DFT results

- P₇V₁₂ (P6̄, No. 174): DFT-r2SCAN volume 12.6 Å³/atom
- wurtzite InN: DFT-PBEsol shear modulus (Hill average) 54.16 GPa, Young's modulus (Hill average) 143.4 GPa, elastic constant C11 215.6 GPa, elastic constant C12 107.7 GPa, elastic constant C13 88.98 GPa, elastic constant C33 223.0 GPa [experiment: C12 104 GPa (wurtzite, 300 K); InN (P63mc): C11 225 GPa (film, grazing-incidence inelastic x-ray scattering), C13 108 GPa (film, grazing-incidence inelastic x-ray scattering), C33 265 GPa (film, grazing-incidence inelastic x-ray scattering)]
- GaHSiSr (P3m1, No. 156), +2% biaxial strain in the (0001) plane: DFT-PBEsol volume 18.4 Å³/atom [experiment: unstrained GaHSiSr (P3m1): volume 19.00 Å³/atom (diffraction)]
- Mo₃O₆V (R3̄, No. 148): r2SCAN+U magnetic moment 0.00 μB/atom
- Ba₂GeSi₃ (Imm2, No. 44), +3% uniaxial strain along [010]: LDA+SOC computed band gap 0.00 eV
- Zr5Pb3C (P63/mcm): DFT-PBE density 9.47 g/cm³, energy above competing phases 12 meV/atom, cohesive energy 5.74 eV/atom, states at Fermi level 0.72 per eV per atom
- CuO₂Sr (P4₂/mmc, No. 131), element: Cu: PBEsol+U+V (U and V by linear response) band gap by PBEsol+U+V 1.94 eV [experiment: CuO2Sr (phase not stated): optical gap 1.8 eV (charge-transfer gap)]
- Sr2BiNbO6 (Pmm2): HSE06@PBE computed smallest direct gap 3.159 eV
- Br₄Cl₄PbSc₂ (C2/m, No. 12): r2SCAN+rVV10 lowest optical vibration 25 cm⁻¹, highest vibration at Γ, with the longitudinal shift 348 cm⁻¹, total width of the hyperbolic ranges 198 cm⁻¹, lowest polar vibration 39 cm⁻¹
- AlHSe (P2₁/c, No. 14): r2SCAN+rVV10 formation energy -0.57 eV/atom
- Hf₂S₃Se₃Ti, free-standing 2D crystal, +2% biaxial strain in its plane: DFT-HSE06 computed smallest direct gap 1.668 eV
- H₆MgRuY (F4̄3m, No. 216): DFT-r2SCAN density of H s states at the Fermi level 0.041 per eV per atom of any kind